First-principles data

- Ba3Pt3F16 (space group P-1): DFT-HSE06 computed E_gap 3.17 eV
- BiNbO4 (space group P-1): DD-r2SCANH with spin-orbit coupling computed E_gap 4.14 eV; vs measured: band gap = 3.36 eV (powder, diffuse reflectance)
- Cu2NbTi (space group Pmm2, #25), at a pressure of 2 GPa: DFT-PBEsol computed E_gap 0.00 eV
- C2EuO6Sr (space group P3m1, #156): DFT-r2SCAN computed E_gap 0.75 eV
- delafossite CuAlO2 (space group R-3m), at 8 GPa: GLLB-SC computed E_gap 3.53 eV
- AgBTe2 (space group I-42d): DFT-HSE06 computed E_gap 1.82 eV
- alpha-AlNaO2: DFT-HSE06 computed E_gap 6.86 eV
- LaZn (space group Pm-3m), -1.5% biaxial strain in the (110) plane: LDA (VWN) computed E_gap 0.00 eV; vs measured: unstrained LaZn (B2, Pm-3m): band gap = 0 eV (a metal, no gap)
- KZn(SO4)F (space group P63): DFT-r2SCAN computed E_gap 5.36 eV
- Al2B2O7Sr (space group R32, #155): DFT-r2SCAN computed E_gap 5.27 eV
- ClCoS (space group Pmmn, #59): DFT-HSE06 computed E_gap 1.18 eV
- ordered AlAs0.5Sb0.5 (space group P-4m2, #115), (001) plane strained biaxially by +1%: HSE03 computed E_gap 1.22 eV
- F4MnNa (space group P21/c, #14): DFT-HSE06 computed E_gap 3.89 eV
- BeGeK2Se4 (space group I-42m, #121): GW (G0W0@r2SCAN) computed E_gap 3.43 eV
- S2Sb (space group C2/m, #12): DD-RSH-CAM with spin-orbit coupling computed E_gap 1.91 eV
- Cl4Th (space group I41/amd, #141): DFT-HSE06 computed E_gap 5.34 eV